DFT results

Formula, Space group, System, Method, Remark, Result, measured
Ti2Co3NiAl6, I4mm, under 1.5 GPa pressure, PET-OMAD-S (machine-learned potential), -, lowest Γ-point phonon frequency excluding acoustic modes (imaginary reported as negative) 151.7 cm-1, -
NaCoNiAs2, I-4m2, -, HSE, -, theoretical VBM–CBM gap 0.00 eV, -
BaGa3Si, I4mm, -, PET-MAD-S 1.6 (machine-learned potential), -, elastic modulus C44 42.82 GPa; ν_H 0.281; polycrystalline longitudinal elastic wave velocity v_l 3.937 km/s; isotropic aggregate V_S 2.171 km/s; θ_D from the mean sound velocity 257.9 K, -
Ba2ZnSnS5, Cmc21, -, r2SCAN+rVV10, -, principal EFG component V_zz at the Zn site 6.41 ×10²¹ V/m²; quadrupole asymmetry parameter for zinc 0.54; abs(C_Q) for Zn 18.9 MHz; maximum zinc nuclear quadrupole resonance (NQR) frequency 5.40 MHz; principal EFG component V_zz at the Sn site -11.8 ×10²¹ V/m²; quadrupole asymmetry parameter for tin 0.32, -
CrUSe3, Pnma, -, r²SCAN, -, shear modulus 32.6 GPa; tensile modulus 85.0 GPa; ν 0.30; mass density 7.70 g/cc; modulus of hydrostatic compression 69.6 GPa; universal anisotropy factor A_U 0.39, -
NbC contact to β-Ga2O3(100), -, -, r2SCAN with HSE06 band edges, this method failed its lab check, n-type barrier height 0.07 eV; p-type barrier height 4.11 eV, -
AlVO(BO3), Pnma, -, r2SCAN+U, -, incompressibility 185 GPa, -
ZnAu2GeTe4, I-42m, -, r2SCAN+rVV10, -, mean atomic volume 29.6 Å³ per atom, -
SnAl2GeP4, Fmm2, -, GGA-PBEsol, -, mean atomic volume 20.7 Å³ per atom, -
AgBeGaTe3, Cc, silver vacancy (V_Ag), a hydrogen-like model (on r2SCAN+rVV10's band mass), a hydrogen-like estimate, acceptor level above the VBM 0.07 eV; deepest defect level measured from the nearest band edge 0.07 eV, -
Ca3Bi2Sb, P63/mcm, -, r2SCAN+rVV10, -, closest Ca–Sb contact distance 3.21 Å; closest Ca–Bi contact distance 3.27 Å, -
YPO4, P-4m2, ISPIN = 1, r²SCAN, -, mean atomic volume 15.9 Å³ per atom, YPO4 (I41/amd): volume 11.94 Å³/atom (diffraction)